Values from experiment

| composition | volume of the unit cell [Å³], measured |
|---|---|
| CaSO4 (Cmcm, Z = 4, diffraction) | 306 |
| C10H7Br2NO2 (P-1, 44 atoms per cell, 120 K, diffraction) | 522 |
| La5Ir4Sn10 (Sc5Co4Si10 type, P4/mbm, Z = 2) | 931 |
| GeSb4Te7 (hexagonal layered 12-layer stack, P-3m1, 12 atoms per cell, powder X-ray diffraction) | 370 |